Crystal, Symmetry, System, Functional, Remark, Result, expt.
tetragonal neodymium oxychloride, No. 129, carbon atom occupying an oxygen lattice site, HSE, further charges may be stable; 4f levels left out, ε(2−/1−) − E_v 3.82 eV; E_c − ε(2−/1−) 2.25 eV, -
beta-oxygen, No. 166, under 1.5 GPa pressure, r2SCAN+D3(BJ), "doubtful: the pseudopotential, basis or grid may have caused an error", volume 14.5 Å³ per atom, -
cubic barium aluminum tantalate, No. 225, +1% uniaxial strain parallel to [001], PET-OMAD-S+D3(BJ) (machine-learned potential), -, mean κ_lat (T = 300 K) 9.441 W/(m·K); lattice thermal conductivity perpendicular to the c axis at 300 K 9.617 W/(m·K); lattice thermal conductivity in the c direction at 300 K 9.086 W/(m·K); orientation-averaged phonon thermal conductivity at 300 K for isotopically pure material 9.482 W/(m·K), -
manganese aluminate spinel, No. 227, -, optB86b-vdW, -, compression modulus 188 GPa, "bulk modulus = 200 GPa (single crystal, Brillouin scattering)"
monoclinic C9H6BrNO, No. 14, -, r2SCAN+rVV10, -, calculated lowest direct bandgap 3.24 eV, -
orthorhombic BaUPO2, No. 63, -, r2SCAN shifted to the HSE06 gap, -, refractive index in the long-wavelength limit 2.53; electronic dielectric constant 6.41; n(589 nm) 3.08; long-wavelength birefringence 0.287; refractive-index anisotropy at 589 nm 0.839; photon energy hν at the 1 per micron onset of direct absorption 2.09 eV, -
tetragonal Y2Pd4ZnSn3, No. 115, -, r²SCAN, -, reflectance (λ = 450 nm) 39 %; reflectance (λ = 550 nm) 46 %; reflectance (λ = 633 nm) 56 %; reflectance (λ = 650 nm) 59 %, -
orthorhombic zinc germanium nitride, No. 26, temperature: 300, r²SCAN, -, "maximum directional lattice thermal conductivity at 300 K from the Boltzmann transport equation with r2SCAN 84.28 W/(m·K); average LTC at 300 K excluding isotope scattering, from r2SCAN Boltzmann transport calculations 80.47 W/(m·K); r2SCAN BTE 4ph share of heat-carrying phonon scattering at T = 300 K 3.9 %; mean free path above which phonons carry half of the heat at 300 K (Boltzmann transport, r²SCAN) 415.1 nm; aa component of the lattice thermal conductivity tensor at 300 K (BTE with r2SCAN force constants) 84.28 W/(m·K); κ_ph(300 K) parallel to b from the Peierls–Boltzmann equation at the r²SCAN level 59.67 W/(m·K)", -
rhombohedral AgNiSe2, No. 166, -, r2SCAN + spin-orbit coupling, -, anisotropy constant K 0.31 MJ/m³, -
tetragonal TaCrW, No. 115, -, PET-OMat-S (machine-learned potential), -, formation energy from the elements -0.01 eV per atom, -
monoclinic RbAgLa2Br8, No. 10, -, r2SCAN + spin-orbit coupling, -, r2SCAN+SOC band gap 2.91 eV, -
orthorhombic FeRhAu, No. 63, -, r²SCAN, -, EFG tensor eigenvalue V_zz for Fe 0.52 ×10²¹ V/m², -
cubic zinc telluride, -, -, "HSE06 with spin-orbit coupling where it matters, at 300 K", -, hole density-of-states effective mass (HSE06) 0.73 m0, -
rhombohedral InGeSe, No. 166, excess electron self-trapped as a small polaron, r2SCAN+rVV10, no self-trapped carrier was found, self-trapping energy 0.00 eV, -
tetragonal SrPd4Zn8, No. 139, -, r²SCAN, -, ω_p 5.93 eV; RMS Fermi velocity 7.65 ×10⁵ m/s; figure of merit ρ_0λ 11.4 ×10⁻¹⁶ Ω m²; lowest Drude plasma frequency 4.09 eV; highest plasma frequency ω_p in any direction 6.67 eV; resistivity–mean free path product along the best axis 9.20 ×10⁻¹⁶ Ω m², -
orthorhombic YHfRh, No. 74, -, r²SCAN, -, real part of the dielectric constant at a wavelength of 633 nm 1.0; ε_2 at 633 nm 22, -